Computed values

perovskite-type rubidium tantalate was studied in DFT-r2SCAN, where its optical permittivity ε_opt equals 5.16, its lowest Γ-point optical vibrational wavenumber equals -141 cm⁻¹ and its highest optical phonon frequency for q → 0 including the nonanalytic term equals 728 cm⁻¹. Within DFT-PBEsol, Pb2MnSe2Te (space group P3m1) is found to have a mean atomic volume of 26.6 Å³ per atom. In experiments on AgBr (Fm-3m), the surface ionisation energy is 6 eV (photoemission threshold). the rocksalt silver(I) bromide (0 0 1) surface (8.8 Å thick film) was studied in DFT-r2SCAN, where its surface ionisation energy equals 5.70 eV. rock-salt NaF (space group Fm-3m) (-1% uniaxial strain along [110]) was studied in PBE+D3, where its electron effective mass m* equals 0.56 m₀. TiSnF8 (space group C2) was studied in r²SCAN+rVV10, where its mean atomic volume equals 13.1 Å³ per atom. potassium telluride (space group Fm-3m) (+2% biaxial strain parallel to (001)) was studied in DFT-PBEsol, where its computed Eg equals 2.09 eV. LiCuGa (space group P63/mmc) (wavelength: 250, thickness: 10) was studied in PBEsol, from the optical spectrum, where its free-carrier plasma energy equals 7.42 eV. Within DFT-r2SCAN, TaNbSi (space group P3m1) is found to have a lowest optical-branch frequency at the BZ center (negative for an imaginary mode) of 137.7 cm⁻¹, an ab-plane electron-phonon resistivity at 300 K of 18.37 uOhm cm, a c-axis ρe-ph at 300 K of 28.66 uOhm cm, an electron-phonon interaction constant lambda of 0.441 and an electronic mean free path ℓ at 300 K of 7.783 nm. Within DFT-r2SCAN, Cs3Ag3P2 (space group R-3m) is found to have a density of 5.11 g/cm^3, a decomposition energy ΔEd (compound minus competing phases) of -54 meV/atom and a cohesive energy of the solid of 2.59 eV per atom. SnSi3 (space group P3m1) was studied in SCAN, where its computed direct band gap equals 0.431 eV. Within PBEsol+DMFT at 600 K, paramagnetic, Ca2CrSbO6 (space group P-31c) (double counting: following, kelvin: 600) is found to have a paramagnetic DFT+DMFT gap of 2.9 eV, a largest persistent on-site moment along one axis in the paramagnetic DMFT solution of 2.9 μB and a largest unscreened (instantaneous) local moment along one axis within DMFT of 3.06 μB. LaOs2Si2 (space group I4/mmm) was studied in DFT-r2SCAN, where its density equals 10.64 g/cm^3, its decomposition energy ΔEd (compound minus competing phases) equals -114 meV/atom, its cohesive energy of the solid equals 6.66 eV per atom and its Fermi-level density of states equals 0.42 per eV per atom. HfNiGe (space group F-43m) was studied in DFT (LDA) (remark: without LO-TO splitting), where its top zone-centre optical mode equals 255 cm⁻¹. NbMnAs (space group P-62m) was studied in DFT-PBE, where its density equals 8.34 g/cm^3, its decomposition energy ΔEd (compound minus competing phases) equals 34 meV/atom, its cohesive energy of the solid equals 5.05 eV per atom and its Fermi-level density of states equals 0.56 per eV per atom. Experiment gives KTaO3 (Pm-3m) a smallest direct gap of 4.15 eV (295 K, spectroscopic ellipsometry). Within DFT-PBEsol, cubic KTO is found to have a computed direct band gap of 2.704 eV. Within DFT-HSE06, HgB2S4 (space group P-1) is found to have a computed minimum direct energy gap of 3.70 eV.